Computed values

1. monoclinic Mn3OF8 (Cc, no. 9): r2SCAN+U average volume per atom 11.8 Å^3/atom
2. orthorhombic Hf5C4P (Immm, no. 71): HSE06 average volume per atom 13.6 Å^3/atom
3. tetragonal ordered CdSe0.5S0.5 (P-4m2, no. 115), (4,4) superlattice: PET-OMat-S (machine-learned potential) average volume per atom 28.0 Å^3/atom
4. tetragonal ordered WTaSi3.5Ge0.5 (I4mm, no. 107): HSEsol average volume per atom 13.9 Å^3/atom
5. MoSTe (Cm), +3% uniaxial strain along [010]: PET-OMat-S+D3(BJ) (machine-learned potential) average volume per atom 21.4 Å^3/atom
6. orthorhombic NaEuAg2In4 (Amm2, no. 38): r2SCAN average volume per atom 24.4 Å^3/atom
7. As2S3 (P-1), -1% biaxial strain in the (001) plane: rev-vdW-DF2 average volume per atom 23.8 Å^3/atom [experiment: unstrained As2S3 (P-1): volume = 24.42 Å³/atom (diffraction)]
8. KPrMo2O8 (C2/c): HSEsol average volume per atom 13.9 Å^3/atom
9. rhombohedral NiAuAg2 (R3m, no. 160): r2SCAN average volume per atom 15.8 Å^3/atom
10. monoclinic Ca3Au4Si2 (C2/m, no. 12): r2SCAN average volume per atom 22.2 Å^3/atom
11. AgSbS (C2/m), at 3 GPa: AM05 average volume per atom 21.7 Å^3/atom
12. cubic Cu3HfSe4 (P-43m, no. 215): r2SCAN average volume per atom 23.0 Å^3/atom
13. hexagonal AsS2 (P63/mmc, no. 194): r2SCAN+D3(BJ) (remark: doubtful: it relaxed to a cell whose proportions differ from the given one's by over 8%) average volume per atom 19.2 Å^3/atom
14. rhombohedral ordered NbGa0.5Al1.5 (R-3m, no. 166): r2SCAN+SOC average volume per atom 15.6 Å^3/atom
15. monoclinic CsSi(P2O7)F (P21, no. 4): r2SCAN average volume per atom 14.6 Å^3/atom [experiment: volume = 14.29 Å³/atom (200 K, diffraction)]
16. orthorhombic C2H6Br5SeTa (Cmc21, no. 36), under biaxial strain of +0.8% in the (100) plane: r2SCAN+D3(BJ) average volume per atom 20.1 Å^3/atom
17. orthorhombic ordered In0.4Ga0.4Al0.2P (Imm2, no. 44): PET-OMAD-S+D3(BJ) (machine-learned potential) average volume per atom 21.6 Å^3/atom
18. rhombohedral Gd3YO6 (R-3, no. 148): r2SCAN average volume per atom 15.6 Å^3/atom
19. rhombohedral La3Co2Ni7 (R-3m, no. 166): r2SCAN average volume per atom 15.1 Å^3/atom
20. tetragonal K5AgO2S (P4/mmm, no. 123): r2SCAN average volume per atom 27.6 Å^3/atom
21. tetragonal BaCoIrAs2 (I-4m2, no. 119): r2SCAN average volume per atom 21.0 Å^3/atom
22. orthorhombic Hf2VSi2Ge (Cmmm, no. 65): PET-MAD-S 1.6 (machine-learned potential) average volume per atom 16.3 Å^3/atom
23. In2BAs2Sb (Imm2): r2SCAN average volume per atom 24.6 Å^3/atom
24. hexagonal CaPd7 (P63/mmc, no. 194): r2SCAN average volume per atom 15.8 Å^3/atom